DFT results

| Formula | Symmetry | Case | experiment | Method | Remark | Result |
|---|---|---|---|---|---|---|
| LuCo4B4 | P42/n | - | - | a learned potential, quasi-harmonic to first order, on a structure that the potential relaxed and DFT didn't | - | thermal expansion coefficient along the c axis at 300 K from a machine-learned potential 6.9 ppm/°C |
| HfGa2 | P6/mmm | - | HfGa2 (I41/amd): volume 17.36 Å³/atom (diffraction) | DFT-PBEsol | doubtful: the k-mesh, or the interpolation on it, may be too coarse | atomic volume 16.8 Å³/atom |
| Y3Se2I2 | R-3m | - | - | r²SCAN+rVV10 | - | atomic volume 28.9 Å³/atom |
| AlB2-type TiB2 | - | +2% (0001) biaxial strain, out-of-plane dimension fixed | unstrained TiB2 (P6/mmm): resistivity 6.6 μΩ cm (single crystal, 298 K), resistivity 6.5 μΩ cm (single crystal, along c, 293 K) | DFT-PBEsol | - | lowest optical phonon frequency at Γ (imaginary shown as negative) 500.7 cm^-1; ρph(300 K) in the ab plane 7.223 μΩ·cm; c-axis electron-phonon resistivity at 300 K 8.428 μΩ·cm; λep 0.102; mean free path le of conduction electrons at 300 K 39.34 nm |
| ordered ZnS0.5Se0.5 | P-4m2 | (001) plane strained biaxially by -3% | - | DFT-PBEsol | - | polycrystalline shear modulus in the Voigt-Reuss-Hill approximation 30.48 GPa; aggregate Young's modulus Y (VRH) 81.23 GPa; elastic tensor component C11 133.0 GPa; elastic tensor component C12 40.69 GPa; elastic tensor component C13 65.62 GPa |
| La2FeVO6 | P2_1/c | - | - | r²SCAN+U | - | calculated direct band gap 1.12 eV |
| Ho2CF2 | P-3m1 | - | - | DFT-r2SCAN | - | κL along the highest-κ direction at 300 K (r2SCAN, BTE) 7.67 W/(m·K); thermal-conductivity-weighted median phonon mean free path at 300 K from r2SCAN BTE calculations 28.8 nm; mean κ_lat at 300 K with no phonon–isotope scattering (r2SCAN phonon BTE) 6.70 W/(m·K); Γ_4ph/Γ_total of heat-carrying phonons at 300 K (r2SCAN, BTE) 7 % |
| LiGa2Ge | Fm-3m | - | - | DFT-PBEsol | - | atomic volume 17.4 Å³/atom |
| zinc-blende Si0.5Ge0.5 | F-43m | - | - | Tersoff (force field) | - | alloy formation energy referenced to the Fd-3m phases of germanium and silicon 8.959 meV/atom |
| Na2HgO2 | I4/mmm | - | - | DFT-r2SCAN | - | electron effective mass 0.66 m0 |
| B2 IrAl | Pm-3m | - | - | AM05 | - | atomic volume 13.3 Å³/atom |
| BiSbTe3 | P2_1/m | two-dimensional (2D) nanosheet, 2-layer-thick film | - | PET-OMat-S+D3(BJ) (machine-learned potential) | - | cleavage energy 0.40 J m⁻² |